Calculated properties

wolframite-type NiMoO4 (P2/c)
functional: BLYP
remark: not the ground state
largest atomic spin magnetic moment: 1.499 μ_B
experiment: NiMoO4 (C2/m): ordered moment = 1.45 μB (for Ni, 1.5 K, neutron powder diffraction)

BaAu4Sb4 (P4_2/n)
functional: r2SCAN+rVV10
Fermi-level DOS projected onto Ba 5d orbitals (per eV per Ba atom): 0.22
Fermi-level DOS projected onto Au 5d orbitals (per eV per Au atom): 0.087
Fermi-level DOS projected onto Sb 5s orbitals (per eV per Sb atom): 0.024
Fermi-level DOS projected onto Sb 5p orbitals (per eV per Sb atom): 0.42

MnSn4Te5 (I4)
functional: r2SCAN+rVV10
shear modulus G: 26.8 GPa
E-modulus: 66.3 GPa
Poisson's ratio: 0.24
ρ_calc: 6.38 g cm⁻³
bulk modulus: 41.8 GPa
universal anisotropy index A^U: 1.9

Ba2GaNpO6 (Fm-3m)
functional: DFT (r2SCAN)
net magnetic moment μ: 0.2 Bohr magnetons per atom

Mg3MnO4 (Cmmm)
functional: r2SCAN+U
compression modulus: 165 GPa

pyrochlore Yb2Mn2O7
functional: r2SCAN+U
hull distance: 0.0 meV/atom
ρ_calc: 7.96 g cm⁻³
DFT+SOC formation energy: -2.746 eV/atom

SrMnS2 (P21/c)
functional: DFT (r2SCAN)
me*: 1.00 m_0

Mg2GeSe4 (Fd-3m), under an applied pressure of 1.5 GPa
functional: DFT (LDA)
remark: without LO-TO splitting
maximum zone-center phonon frequency (no LO-TO splitting): 337 cm-1

Y2ScInS6 (R3), Sn at the In position (SnIn)
functional: hybrid DFT (HSE06)
remark: further charges may be stable
(+/-) transition level above the valence band: 1.74 eV
(+/-) transition level below the conduction band: 0.90 eV

V2Cr3Si (P-3m1)
functional: DFT (r2SCAN)
site magnetic moment (max.): 2.32 μ_B
magnetisation μ0M: 0.34 T
modulus of the electron spin polarization P(EF): 39 %

LiCa2CuN2 (P42/mnm)
functional: r2SCAN + SOC
spin splitting of the valence band: 0.00 meV
VB spin-splitting coefficient α: 0.00 eV Å
magnitude of the conduction-band spin splitting: 0.00 meV
conduction-band spin-splitting coefficient α: 0.00 eV Å

CsInTe2 (C2/c)
functional: rVV10
remark: it relaxed far from the starting structure
formation enthalpy: -0.7 eV/atom

Ti2CrAg (P4/mmm)
functional: DFT (r2SCAN)
unscreened plasma energy of the conduction electrons: 3.82 eV
smallest principal Drude plasma energy ħω_p: 3.02 eV
energy of the lowest plasmon mode: 11.23 eV
Q_LSP (−ε′/ε″) at 633 nm: 0.02
solar absorptance of an opaque sample: 43 %
VLT (10 nm film): 21 %

Fe3Ga2 (R-3m), (0001) surface, ending in half a plane of Fe over Ga
functional: DFT (r2SCAN)
site-projected magnetic moment of the outermost Fe atoms: 2.85 μ_B

ZrCu2Cd (Fm-3m)
functional: DFT (r2SCAN)
formation enthalpy: -0.2 eV/atom

Y5Si3(0001) on a KNdS2(0001) substrate
functional: r2SCAN+rVV10 with HSE06 band edges
remark: this method failed a lab check: a barrier's change between two metals on one substrate; 4f levels left out
φBn: 0.14 eV
φBp: 2.93 eV

Sr2O(CN2) (Pnma)
functional: diffusion Monte Carlo on cohesion (with LDA's fixed nodes, against r2SCAN)
diffusion Monte Carlo correction to the cohesive energy: -0.10 eV/atom

a-La2O3-Al2O3-HfO2 (molar ratio 35.8:30.8:33.3)
functional: r2SCAN+rVV10
remark: a learned potential made the glass
harmonic lattice specific heat CV at 500 K: 0.441 J/g·K
harmonic lattice specific heat CV at 600 K: 0.456 J/g·K

CrMn2Ru (Fm-3m)
functional: DFT (r2SCAN)
Cr local moment: -3.09 μ_B
Mn local moment: 3.56 μ_B
Ru local moment: 0.34 μ_B

Rb2AgMg2F7 (I4/mmm)
functional: r2SCAN shifted to the HSE06 gap
direct absorption onset at α = 1 μm⁻¹: 6.21 eV
calculated absorption edge offset above Eg: 0.78 eV
direct absorption onset at α = 10 μm⁻¹: 7.66 eV
direct optical absorption coefficient α at λ = 589 nm: 0.00 per μm
theoretical maximum power conversion efficiency of a 0.5 μm thick solar cell from direct absorption: 0.0 %

LaNiIrGa2 (I-4m2), 193Ir Mössbauer spectrum
functional: DFT (r2SCAN)
Ir isomer shift δ (vs. Ir metal): 0.24 mm/s

HfZr2Ni3PdAs4 (Pm)
functional: DFT (r2SCAN)
compression modulus: 141 GPa

a-Te69.6Ga15Se10.4As5
functional: r2SCAN+D3
remark: a learned potential made the glass
formation energy: -0.077 eV/atom

BaAs2 (Pc), Ba-site vacancy (VBa), 2a (0.55, 0.42, 0.2), allowed μi giving the lowest defect ΔHf
functional: r2SCAN+rVV10 with HSE06 band edges
remark: further charges may be stable
energy of defect formation with the Fermi level at the gap centre: 1.16 eV